Calculated properties

Compound, Space group, Case, Functional, Remark, Result, observed
Nb13In3, Amm2, -, DFT-r2SCAN, -, density 8.62 g/cm³; energy above competing phases 53 meV/atom; cohesive energy 5.69 eV/atom; states at Fermi level 0.91 per eV per atom, -
Rb3Cd2F7, I4/mmm, -, r2SCAN + SOC, -, valence spin splitting 0.00 meV; valence spin splitting coefficient α 0.00 eV Å; conduction spin splitting 0.00 meV; conduction spin splitting coefficient α 0.00 eV Å, -
CuBeGaSe3, Cm, -, DFT-r2SCAN, -, gap slope with pressure 66.5 meV/GPa; calculated gap slope with log volume -4.82 eV; calculated least direct gap slope with log volume -4.75 eV; hydrostatic bulk modulus 72.4 GPa, -
Pd2AuZn4, I4/mmm, -, DFT-r2SCAN, -, width of hyperbolic range 0.00 eV; mean interband ε2 from 800 to 2500 nm 45, -
MgSc2InN, P4/mmm, "neutral Sc-on-Mg antisite, 30-atom cell, from the pure elements", DFT (LDA), doubtful: it includes the strain energy of another functional's geometry, formation energy -1.51 eV, -
PrMo6Se8, R-3, -, DFT-r2SCAN, 4f levels left out, calculated band gap 0.00 eV, "band gap 0 eV (a metal, no gap)"
R-3m RbSmS2(10-14) on P63/m LaBr3(10-10), -, -, r2SCAN+rVV10, -, work of separation 0.359 J/m²; shortest distance across 2.91 Å; interface dipole -1.41 eV, -
AgZnGa2, C2/c, -, DFT-r2SCAN, -, formation energy 0.06 eV/atom, -
Th2S3-type Ti2O3, Pnma, -, r2SCAN+U, -, "electrons per atom (filled shells, Ti 3d) 2.2; band centre from the valence band top (filled shells, Ti 3d) -3.65 eV; electrons per atom (filled shells, O 2p) 5.0; band centre from the valence band top (filled shells, O 2p) -5.36 eV", -
AlInGa2As3Sb, Amm2, +4.5% biaxial strain in the (001) plane, r2SCAN+SOC, -, volume 26.9 Å³/atom, -
marcasite LiO2, Pnnm, "(010) slab, O-terminated, with Li beneath", DFT-r2SCAN, -, filled surface states above valence top 0.16 eV; tensile surface stress averaged over directions 0.9 N/m, -
Rb2HgO2, I4/mmm, -, DFT-r2SCAN, -, quadrupole coupling size (O) 8.76 MHz; highest NQR line (O) 2.63 MHz, -
Hf on an α-Ga2O3 (0001) substrate, -, -, DFT-r2SCAN, -, interface energy -4.54 J/m², -
Ca2MgPt4Si3, P-4m2, -, DFT-r2SCAN, -, interband ε2 (3 eV) 8.4; interband ε2 (5 eV) 6.2, -
NaTlPu2Cl8, P2/m, -, r2SCAN+rVV10, -, electron mass (along b) 32 m_e, -
SrMgZrPt2, I-4m2, -, DFT-HSE06, without LO-TO splitting, highest zone-center phonon frequency 297 cm-1, -